Rh3PdIn4 [R-3m], (10-11) surface, ending in Pd over In
functional: r2SCAN meta-GGA
vacuum work function: 4.29 eV

Ca2VN3 (calcium vanadium nitride) [Cmc21, #36]
functional: r²SCAN shifted to the HSE06 gap
long-wavelength refractive index: 2.39
ion-clamped dielectric constant: 5.71
index of refraction at 589 nm: 2.55
long-wavelength birefringence: 0.113
birefringence Δn at 589 nm: 0.126
Abbe number Vd: 11

Ga2SSeTe2Zn [P1, #1]
functional: DFT (PBEsol)
calculated energy band gap: 0.84 eV

ZnMn3Cr8S16 [R3m], at 600 K
functional: r2SCAN meta-GGA
size of cubic forces relative to harmonic forces in per cent for classical thermal motion: 24
Γ_4ph as a percentage of Γ_total for heat-carrying phonons: 8
percentage contribution of tunneling to thermal conductivity: 6

Ba2CdB6O12 [R-3]
functional: r2SCAN meta-GGA
heat of formation: -2.70 eV/atom

Cs2TlBi2 [C2/c]
functional: r²SCAN+rVV10
Cs-site Vzz: 8.68 ×10²¹ V/m²
Cs quadrupolar asymmetry parameter ηQ: 0.85
absolute value of eQV_zz/h at the cesium nucleus: 0.720 MHz
position of the highest-frequency peak in the cesium NQR spectrum: 0.142 MHz
Tl-site Vzz: -18.6 ×10²¹ V/m²
Tl quadrupolar asymmetry parameter ηQ: 0.63

Ni-Ga compound Ni3Ga7 [Im-3m, #229], temperature: 300
functional: r2SCAN meta-GGA
fractional four-phonon contribution to the inverse lifetime of heat-carrying phonons at 300 K from Boltzmann transport theory at the r2SCAN level: 7.4 %
phonon mean-free-path at a normalised accumulated thermal conductivity of 0.5 at 300 K (Peierls–Boltzmann equation, r²SCAN): 35.4 nm
lattice thermal conductivity enhancement on isotopic purification at 300 K (r2SCAN): 0.4 %

strontium bismuth niobate (SrBi2Nb2O9) [Cmc21, #36]
functional: DFT-LDA
heat of formation: -2.62 eV/atom

Ti4MoIr3 [I4/mmm], on the lattice of Hf4MoIr3
functional: DFT (PBEsol)
average nearest-neighbor distance: 2.794 Å
mean distance d_avg of the 8 nearest atoms from the Ti site: 2.810 Å

Cl6Te4Zr [P-1, #2]
functional: r²SCAN+rVV10
centroid of the occupied Cl 3p PDOS (E_VBM = 0): -2.23 eV

TiTa2VC3 (titanium tantalum vanadium carbide) [R3m, #160]
functional: SevenNet-0 (machine-learned potential)
remark: doubtful: the cell is unstable against strain in DFT
incompressibility: 188 GPa

rhombohedral tricalcium silicate, V_O, site 3a at 0 0 0.94, in the growth that favours it most
functional: r²SCAN with HSE06 band edges
remark: further charges may be stable; The perfect crystal gains by a distortion that a defect or a carrier set off in another calculation, so it is probably unstable at 0 K, and these numbers are for the undistorted form
energy of formation for net charge +2 with the electron chemical potential at the VBM: -5.55 eV
energy of formation for net charge +1 with the electron chemical potential at the VBM: -2.34 eV
energy of formation for net charge 0 with the electron chemical potential at the VBM: 1.98 eV

KPb2BiCl8 [P2/m]
functional: r²SCAN+rVV10
[101]-direction electron mass: 0.26 m₀
conduction-band effective mass along b: 3.7 m₀
[10−1]-direction electron mass: 4.6 m₀

Cu-In-Al compound Cu6InAl6 [Immm, #71]
functional: r2SCAN meta-GGA
real dielectric function ε1(633 nm): -16
imaginary part of the dielectric constant at a wavelength of 633 nm: 28

ClO3Re [P21/c, #14]
functional: r²SCAN+rVV10
E_above_hull: 0.0 meV/atom
atomisation energy per atom: 5.03 eV/atom
ρ: 5.02 g/cm³
formation energy E_f calculated with spin–orbit coupling (SOC): -1.447 eV/atom

copper aluminum oxide (CuAlO2) [P63/mmc, #194]
functional: Boltzmann equation in the hybrid HSE06
relative coherence contribution to the lattice thermal conductivity at 300 K (BTE, HSE06): 4.57 %
highest-to-lowest directional ratio of lattice thermal conductivity κl at 300 K obtained by solving the BTE with HSE06: 1.54
HSE06 Boltzmann-transport lattice thermal conductivity κl along the poorest-conducting direction at 300 K: 49.60 W/mK
HSE06-BTE average phonon linewidth normalized by frequency at 300 K: 0.98 %
mean phonon thermal conductivity at 300 K from Boltzmann transport with the HSE06 hybrid functional: 58.59 W/mK
isotropically averaged κph for 20 nm grains at 300 K at the HSE06 level: 16.9 W/mK
experimental value: CuAlO2 (delafossite, R-3m): thermal conductivity = 3.5 W/(m K) (298 K)

LuWO4 (lutetium tungsten oxide) [I41/a, #88]
functional: r2SCAN meta-GGA
remark: doubtful: the average over energy may be far from the value at the Fermi level itself, and can even change the other way
electronic density of states near the Fermi level (within about 0.4 eV): 0.500 states/eV per atom

Ge3Se2Te [P3m1, #156]
functional: r²SCAN+rVV10
Te-site Vzz: 1.72 ×10²¹ V/m²
Te quadrupolar asymmetry parameter ηQ: 0.00

2H-niobium diselenide, (0001) facet
functional: r²SCAN+rVV10
vacuum work function: 5.63 eV
experimental value: NbSe2 (P63/mmc): work function = 5.9 eV

C10H6BrNO2 [P-1, #2]
functional: r²SCAN+rVV10 shifted to the HSE06 gap
calculated E_onset − Eg: 0.10 eV
direct absorption onset at α = 10 μm⁻¹: 2.67 eV
optical absorption coefficient for vertical transitions at a wavelength of 589 nm: 0.00 per μm
theoretical maximum power conversion efficiency of a 0.5 μm thick solar cell from direct absorption: 9.4 %

CrTiCl6 (chromium titanium chloride) [C2/c, #15]
functional: r²SCAN+U+rVV10
volume: 23.4 A^3/atom

B2Ba2CdO6 [C2/m, #12]
functional: r2SCAN meta-GGA
E_above_hull: 0.0 meV/atom
atomisation energy per atom: 5.84 eV/atom
ρ: 5.58 g/cm³

La3Y2Ge3 (lanthanum yttrium germanide) [P63/mcm, #193]
functional: r2SCAN meta-GGA
magnetic moment on the lanthanum atom: 0.19 Bohr magnetons
magnetic moment on the yttrium atom: 0.23 Bohr magnetons
magnetic moment on the germanium atom: -0.05 Bohr magnetons

La-Ag-Al-Sn compound La3AgAl3Sn2 [P-62m, #189]
functional: r2SCAN meta-GGA
ħω_p (intraband, unscreened): 2.81 eV
minimum unscreened plasma energy over polarizations: 2.38 eV
energy of the lowest plasmon mode: 12.73 eV
percentage of solar radiation absorbed by an opaque slab: 43 %
T_vis of a 10 nm film: 20 %
width of the photon-energy range with hyperbolic dispersion: 0.00 eV